Task: estimate the r2SCAN+D3(BJ) result for rhombohedral C<sub>5</sub>P<sub>4</sub> in R3c, #161 (P = 1 GPa).
Answer: unit-cell parameter a 9.578 Å, lattice parameter c 13.17 Å, ρ 1.752 g/cm^3, ⟨d<sub>NN</sub>⟩ 1.508 Å, smallest first-neighbour distance of phosphorus 1.544 Å and d<sub>max</sub> from P to its first coordination shell 1.545 Å

Measurements on GeIn2Li2S6 (Cc) find a = 12.165, b = 7.084, c = 12.131 Å (single crystal, 296 K, single-crystal diffraction, on the paper's own axes).
Task: estimate the r2SCANh result for monoclinic GeIn<sub>2</sub>Li<sub>2</sub>S<sub>6</sub> in Cc, #9.
Answer: unit-cell parameter a 12.273 Å, unit-cell parameter b 7.153 Å, lattice parameter c 12.222 Å and beta 110.05 deg